| crystal | symmetry | system | functional | remark | result | measured |
|---|---|---|---|---|---|---|
| orthorhombic AuSnTe3Y | Pnma | - | r²SCAN+rVV10 | - | avg. Bader charge (Y) 1.84 e; avg. Bader charge (Au) -0.49 e; avg. Bader charge (Sn) 0.80 e; avg. Bader charge (Te) -0.72 e | - |
| monoclinic HfO2 | P21/c | Ba on Hf's site next to Ta on Hf's site | PBE0 | the host may rearrange around Ba_Hf–Ta_Hf(+1) | E(+1/-1) - E_VBM 1.77 eV | - |
| wurtzite ZnO | P63mc | Cl on O's site next to Sn on Zn's site | hybrid DFT (HSE06) | - | E_bind for Cl_O^• + Sn_Zn^•• → (Cl_O-Sn_Zn)^••• (> 0 is attractive) -1.22 eV; E_bind for Cl_O^• + Sn_Zn^• + e⁻ → (Cl_O-Sn_Zn)^• (> 0 is attractive) -0.42 eV | - |
| cubic Ag5Zn8 | I-43m | - | DFT (r2SCAN) | - | modulus of rigidity 53.3 GPa; Young modulus 136 GPa; lateral contraction ratio ν 0.28; ρ 8.80 g/cm^3; inverse volume compressibility 103 GPa; A^U 0.01 | - |
| α-ZrSi | Pnma | - | DFT (r2SCAN) | - | free-carrier plasma energy without interband screening 2.88 eV; energy of the lowest plasmon mode 18.09 eV; solar absorptance α_s (opaque) 46 %; visible light transmission (VLT) through a 10 nm film 28 %; width of the hyperbolic frequency range 0.00 eV; ⟨ε_2^inter⟩ (800–2500 nm) 39 | - |
| monoclinic As4Ca2HfNb | P2/m | - | DFT (r2SCAN) | - | electronic density of states N(E_F) with SO coupling 0.38 per eV per atom | - |
| cubic CoCr4O8Zn | F-43m | - | r²SCAN+U and HSE06 | - | wavenumber ν̃ of the most intense IR line 485 cm^-1; band strength A of the most intense IR absorption 6429 km/mol; sum of IR intensities 9136 km/mol; maximum polar LO phonon wavenumber 716 cm^-1 | - |
| monoclinic CuNiSe4 | C2/m | - | DFT (r2SCAN) | - | EFG V_zz (Cu) -2.21 ×10²¹ V/m²; asymmetry parameter of the electric field gradient at Cu 0.26; magnitude of e²qQ/h at the Cu site 11.7 MHz; Cu NQR frequency ν_NQR (highest line) 5.94 MHz; EFG V_zz (Ni) -0.44 ×10²¹ V/m²; asymmetry parameter of the electric field gradient at Ni 0.50 | - |
| orthorhombic Ag4LaY | Cmmm | - | DFT (r2SCAN) | - | density of states at the Fermi energy 0.44 per eV per atom | - |
| orthorhombic CaPb3Se4 | Cmmm | - | r²SCAN+rVV10 | - | bulk modulus K 54 GPa | - |
| orthorhombic Al2Cu3Ni | Cmmm | - | DFT (PBEsol) | without LO-TO splitting | maximum zone-center phonon frequency (no LO-TO splitting) 334 cm^-1 | - |
| orthorhombic Al2NiSc | Cmcm | - | BEEF-vdW | - | electronic DOS in a window of about ±0.2 eV centered on the Fermi energy 0.453 states/eV per atom | - |
| monoclinic GdH2NO5 | P21 | - | r²SCAN+rVV10 and HSE06 | - | maximum polar LO phonon wavenumber 3737 cm^-1 | - |
| zinc-blende CdS | F-43m | -0.75% uniaxial strain along [111] | vdW-DF2 | - | volume per atom 27.9 Å3/atom | unstrained CdS (F-43m): volume = 24.81 Å³/atom (diffraction) |
| monoclinic O8Pb2Ti3 | C2/m | - | r²SCAN+rVV10 | - | E_f -2.74 eV atom⁻¹ | - |
| Pb2ZrTiO6 | P4mm | - | DFT (r2SCAN) | - | pressure derivative of the band gap -0.1 meV/GPa; calculated hydrostatic deformation potential of the gap (dE_g/dlnV) 0.01 eV; inverse volume compressibility 95.7 GPa | PbZr0.5Ti0.5O3 (alloy): bulk modulus = 76 GPa (ceramic, sample possibly porous) |